DFT results

DyCoGa5 (P4/mmm) by DFT-r2SCAN -> energy above the convex hull 0.0 meV atom⁻¹, DOS(E_F) 0.25 per eV per atom, γ_band 4.13 mJ/(mol K²), theoretical density 8.04 g/cm3
In3 Pd2 Sc1 (Pmc2₁, No. 26) by DFT-r2SCAN -> energy above the convex hull 59 meV atom⁻¹, atomization energy per atom 3.84 eV/atom, DOS(E_F) 0.34 per eV per atom, γ_band 4.80 mJ/(mol K²), theoretical density 8.36 g/cm3
Na4 Pa1 Sc3 Se8 (R3̄m, No. 166) by DFT-r2SCAN -> energy above the convex hull 22 meV atom⁻¹, atomization energy per atom 4.43 eV/atom, DOS(E_F) 0.52 per eV per atom, γ_band 19.5 mJ/(mol K²), theoretical density 4.73 g/cm3, energy of formation including the spin-orbit interaction -1.747 eV/atom
La5Bi3 (P63/mcm) by r2SCAN+rVV10 -> energy above the convex hull 12 meV atom⁻¹, atomization energy per atom 4.61 eV/atom, DOS(E_F) 0.72 per eV per atom, γ_band 13.68 mJ/(mol K²), theoretical density 8.06 g/cm3, energy of formation including the spin-orbit interaction -0.991 eV/atom
Ce5AmN6 (C2/m) by DFT-r2SCAN -> energy above the convex hull 2 meV atom⁻¹, atomization energy per atom 5.87 eV/atom, DOS(E_F) 0.87 per eV per atom, γ_band 24.6 mJ/(mol K²), theoretical density 8.75 g/cm3, energy of formation including the spin-orbit interaction -1.650 eV/atom
La4 Ni2 Rh1 (Fdd2, No. 43) by DFT-r2SCAN -> energy above the convex hull 29 meV atom⁻¹, atomization energy per atom 4.74 eV/atom, DOS(E_F) 0.94 per eV per atom, γ_band 15.61 mJ/(mol K²), theoretical density 7.24 g/cm3
double hexagonal close-packed cerium (Ce) (P6₃/mmc, No. 194) by DFT-r2SCAN -> energy above the convex hull 70 meV atom⁻¹, atomization energy per atom 3.90 eV/atom, DOS(E_F) 1.92 per eV per atom, γ_band 4.51 mJ/(mol K²), theoretical density 9.01 g/cm3; vs observed: Ce (Fm-3m): cohesive energy 4.38 eV per atom (heat of atomization), Sommerfeld coefficient 12.8 mJ/(mol K²); Ce (phase not stated): density 6.67 g/cm³ (293 K, one allotrope, not named)
SrLa3P4 (P2/c) by r2SCAN+rVV10 -> energy above the convex hull 94 meV atom⁻¹, atomization energy per atom 5.19 eV/atom, DOS(E_F) 0.81 per eV per atom, γ_band 15.20 mJ/(mol K²), theoretical density 4.65 g/cm3
Ba2 Pd3 Sn4 Zn1 (P4̄m2, No. 115) by DFT-r2SCAN -> energy above the convex hull 40 meV atom⁻¹, atomization energy per atom 3.77 eV/atom, DOS(E_F) 0.47 per eV per atom, γ_band 11.0 mJ/(mol K²), theoretical density 7.64 g/cm3, energy of formation including the spin-orbit interaction -0.675 eV/atom
Ni2 Si2 Y3 (Immm, No. 71) by DFT-r2SCAN -> energy above the convex hull 32 meV atom⁻¹, atomization energy per atom 5.16 eV/atom, DOS(E_F) 0.59 per eV per atom, γ_band 9.73 mJ/(mol K²), theoretical density 5.19 g/cm3
Ge1 Pd6 Pt1 (Cmmm, No. 65) by DFT-r2SCAN -> energy above the convex hull 52 meV atom⁻¹, atomization energy per atom 4.46 eV/atom, DOS(E_F) 0.87 per eV per atom, γ_band 16.48 mJ/(mol K²), theoretical density 12.58 g/cm3, energy of formation including the spin-orbit interaction -0.191 eV/atom
Co3 Ir1 La2 Si4 (P4̄m2, No. 115) by DFT-r2SCAN -> energy above the convex hull 1 meV atom⁻¹, atomization energy per atom 5.55 eV/atom, DOS(E_F) 0.44 per eV per atom, γ_band 10.3 mJ/(mol K²), theoretical density 7.62 g/cm3, energy of formation including the spin-orbit interaction -0.769 eV/atom